Simulation summary

Q: What does SG4 give for α-TiPt (+3% uniaxial strain along [010])?
A: The V/N is 15.3 Å³/atom.
Experimentally, unstrained TiPt (Pm-3m) has a volume of 16.26 Å³/atom (diffraction).